DFT results

At the GGA-PBE level, K5IO6 [Cm] shows a heat of formation of -1.21 eV per atom.

According to GGA-PBEsol, Al [Fm-3m] (-1% uniaxial strain along [001]) has a bulk resistivity at room temperature of 2.3 μΩ-cm. When unstrained Al (fcc, Fm-3m) is measured, the resistivity is 2.67 μΩ cm (293 K).

According to GGA-PBE, CaPtGe [Pnma] has a cell volume per atom of 20.1 Å3/atom. Measurements on it find a volume of 19.59 Å³/atom (diffraction).

According to GW (G₀W₀@PBE), SrZrO3 [R3m] has a theoretical E_gap of 5.03 eV.

According to GW (G₀W₀@PBE), Al2PSb [P-4m2] (+2% uniaxial strain along [100]) has a theoretical minimum direct band gap of 1.108 eV.

At the HSE06@PBE level, antifluorite Na2Se [Fm-3m] shows a theoretical E_gap of 2.93 eV.

According to r2SCAN+U, KMnSn₃O₈ [Cm] has a calculated density of 5.61 g cm⁻³ and an energy above the convex hull of competing phases of 26 meV/atom.

At the HSE level, Zn₃AlPS₃ [R3m] shows a theoretical E_gap of 3.03 eV.

According to HSE, Tl₃HgBr₅ [I4/mcm] has a theoretical E_gap of 2.55 eV.

At the r²SCAN level, LiAlO2 [C2/m] shows a heat of formation of -2.95 eV per atom. Experimentally, LiAlO2 (P41212) has a formation enthalpy of -1190 kJ/mol, or -3.08 eV/atom (298 K, Kubaschewski's thermochemical tables).

At the LAK level, LiSiP [Cmcm] shows a calculated density of 2.02 g cm⁻³, an energy above the convex hull of competing phases of 89 meV/atom and a total density of states (TDOS) at E_F of 0.02 per eV per atom.

At the r²SCAN level, OsInGa2 [P42nm] shows a cell volume per atom of 19.6 Å3/atom.

According to LDA, a neutral N interstitial in rock-salt LaSe [Fm-3m] (32-atom cell, La-rich) has a ΔE_f of -1.42 eV.

At the HSE level, Cs2NiVI6 [Fm-3m] shows a theoretical E_gap of 1.61 eV.

At the r²SCAN level, TaWMo₂ [Fm3̄m] shows a second-order elastic constant C44 of 100.4 GPa, a Hill-averaged Poisson ratio of 0.305, a polycrystalline longitudinal sound velocity of 5.480 km/s, a polycrystalline shear wave velocity of 2.903 km/s and a Debye temperature from elastic wave velocities of 382.1 K.

According to mBJ, zinc-blende ZnS [F-43m] (-2.4% uniaxial strain along [111], other dimensions held) has a theoretical minimum direct band gap of 3.799 eV. When unstrained ZnS (zincblende, F-43m) is measured, the band gap is 3.68 eV (300 K).